Na2CaHfH8 in I-4 by r2SCAN -> electron effective mass mn* (density of states) 1.0 m_0, Nc at 300 K 2.6e+19 cm^-3, ΔE to next CB 1.63 eV, mh 3.5 m_0, density-of-states mass md* for holes 7.5 m_0, hole effective density of states (Nv) at 300 K 5.1e+20 cm^-3
LaBi3O4Cl4 in Amm2, No. 38 by HSE06 -> calculated minimum vertical gap between the valence and conduction bands 3.70 eV, bandgap calculated with spin–orbit coupling (SOC) 3.22 eV, calculated lowest direct energy gap with spin–orbit effects 3.27 eV
SnWO5 in C2, No. 5, uniaxial strain ∥ [010]: +3% by G0W0+BSE -> binding energy of the first direct exciton 0.749 eV, photon energy of the first optically allowed exciton resonance 4.003 eV, 589 nm refractive index with excitonic contributions included 2.220
NiRuF5 in C2/c, No. 15 by r2SCAN+U -> [101]-direction electron mass 2.7 m_0, [10−1]-direction electron mass 32 m_0
4H-cadmium telluride by DD-r2SCANH with spin-orbit coupling -> Eg^dir − Eg (DD-r2SCANH) 0.00 eV
CuSb3(PO4)6 in R3, No. 146 by r2SCAN -> magnetic moment per atom 0.1 Bohr magnetons per atom
LiYbPd2Sn4 in Amm2, No. 38 by r2SCAN -> resistivity × MFP, worst axis 18.5 ×10⁻¹⁶ Ω m²
Ti6Rh5Cu in Immm by r2SCAN -> number of electrons in occupied 3d states per Ti atom 2.8, mean energy of the filled titanium 3d states measured from the Fermi level -2.48 eV, number of electrons in occupied 4d states per Rh atom 8.3, mean energy of the filled rhodium 4d states measured from the Fermi level -3.54 eV, number of electrons in occupied 3d states per Cu atom 9.7, mean energy of the filled copper 3d states measured from the Fermi level -3.57 eV
LiCaTmF6 in P42nm, Ca on Tm's site by r2SCAN with HSE06 band edges (remark: further charges may be stable; 4f levels left out) -> ε(1-/0) − Ev 2.97 eV, Ec − ε(1-/0) 6.28 eV
RbMnScS3 in Cmcm by r2SCAN -> b-axis hole mass mh,b 3.1 m_0, hole effective mass along c 3.6 m_0, hole effective mass along [100] 7.4 m_0
In4AlAs5 in I-4m2, on the lattice of In4AlP5 by B3PW91 -> calculated bandgap energy 1.7 eV
Ga6AlSn in P4/mmm, No. 123 by r2SCAN -> unscreened Drude ħω_p 10.35 eV, minimum unscreened ħω_p over polarizations 9.16 eV, lowest plasmon frequency 13.81 eV, negative of the ratio of the real to the imaginary part of the permittivity at 633 nm 2.3, absorptance averaged over the solar spectrum in the opaque limit 10 %, VLT (10 nm film) 8 %
Ga2Sn3 in R-3c, No. 167 by r2SCAN -> principal component of the electric field gradient at the gallium site 1.92 ×10²¹ V/m², electric field gradient asymmetry η at the gallium nucleus 0.00, size of the Ga NMR quadrupolar coupling CQ 7.93 MHz, max. NQR freq. (Ga) 3.96 MHz, principal component of the electric field gradient at the tin site 6.63 ×10²¹ V/m², electric field gradient asymmetry η at the tin nucleus 0.52
sodium phosphate dibasic in P21, No. 4 by r2SCAN -> average Bader volume per Na atom 8.5 Å3, average Bader volume per H atom 1.3 Å3, average Bader volume per P atom 2.9 Å3, average Bader volume per O atom 17.3 Å3
CoNb2O6 in C2/m by mBJ -> magnetic moment per atom 0.3 Bohr magnetons per atom
Sc5Co2Ga in I4/mcm by r2SCAN -> density of states at the Fermi level 0.78 per eV per atom
magnesium molybdate in C2/c, No. 15, F on the O site (F_{O}) (2-fold site), 1 of 24 replaced by DSH (remark: doubtful) -> calculated widest band gap in the vicinity of the Fermi level 3.965 eV [experiment: MgMoO4 (C2/m): optical gap 4.97 eV (the energy at which the edge's Urbach tails converge, from 100 to 500 K, by optical absorption, on a single crystal)]
KSnP in P63mc, No. 186 by r2SCAN -> bandgap (r2SCAN, SOC not included) 1.19 eV
alpha-aluminium oxide, N–Cl defect pair (N_{O}–Cl_{O}) by HSE06 -> μ_spin(q = +2) 0 Bohr magnetons, μ_spin(q = +1) 1 Bohr magnetons, μ_spin(q = 0) 0 Bohr magnetons
Lu4P3Bi in Pm-3m by vdW-DF2 -> cell volume per atom 25 A^3/atom
PdZn on top of c-BN (001) by r2SCAN with HSE06 band edges (remark: this method failed its lab check) -> n-SBH 3.17 eV, p-SBH 2.61 eV
CsLuS2 in R-3m, No. 166, 300 K by r2SCAN+rVV10 -> a-axis lattice thermal conductivity 4.9 W/(m K), b-axis lattice thermal conductivity 4.9 W/(m K), κL along c 3.1 W/(m K)
non-crystalline Zn32.7Si11.5O55.8 by r2SCAN+rVV10 (remark: a learned potential made the glass) -> vibrational specific heat (harmonic, T = 500 K) 0.647 J/(g K), vibrational specific heat (harmonic, T = 600 K) 0.672 J/(g K)
MoSeI in F-43m, No. 216 by r2SCAN shifted to the HSE06 gap -> refractive index in the long-wavelength limit 3.13, high-frequency dielectric constant 9.78, n(589 nm) 3.79, E_onset (direct absorption, α = 1/μm) 2.07 eV, calculated onset energy in excess of the band gap Eg 0.34 eV, E_onset (direct absorption, α = 10/μm) 2.35 eV